Calculated properties

DFT (PBEsol) predicts that ordered Sn<sub>0.6</sub>Si<sub>0.35</sub>Ge<sub>0.05</sub> (space group #6) has a calculated band gap of 0.00 eV.

Experiment gives AlN (F-43m) a band gap of 5.4 eV (zincblende, indirect). HSE06 hybrid DFT gives cubic aluminum nitride (space group #216) a calculated band gap of 4.57 eV.

HSE06 hybrid DFT gives the lanthanum aluminum sulfide La<sub>3</sub>AlS<sub>6</sub> (space group #34) a calculated band gap of 1.69 eV.

r2SCAN+rVV10 gives the gold nickel silicide AuNi<sub>2</sub>Si (space group #225) a calculated band gap of 0.00 eV.

r2SCAN+rVV10 predicts that Li3Au2I5 (space group C222) has a calculated band gap of 2.23 eV.

DFT (PBEsol) predicts that GeTiW (space group #107) has a calculated band gap of 0.00 eV.

HSE06@PBE gives Ga2InN3 (space group P-3m1) a calculated band gap of 1.27 eV.

r2SCAN meta-GGA predicts that Pt3Tl4Bi2 (space group I4/mcm) has a calculated band gap of 0.00 eV.

Experiment gives unstrained SiO2 (P42/mnm) an optical gap of 8.75 eV (single crystal, 290 K, optical absorption threshold). RPBE predicts that stishovite (silicon dioxide) (space group #136) (+2% uniaxial strain along [110], other dimensions held) has a calculated band gap of 5.13 eV.

HSE06 hybrid DFT gives Ba<sub>3</sub>BrNaS<sub>3</sub> (space group #160) a calculated band gap of 3.10 eV.

DFT (PBEsol) gives antifluorite Li2S (space group Fm-3m) a calculated band gap of 3.21 eV.

HSE06 hybrid DFT predicts that Sr3Sc2Ge3O12 (space group Ia-3d) has a calculated band gap of 5.24 eV.